crystal, symmetry, theory, volume [Å³ per atom], measured
hcp elemental potassium, "P6_3/mmc, hexagonal", LDA, 62.7, K (Im-3m): volume = 75.62 Å³/atom (diffraction)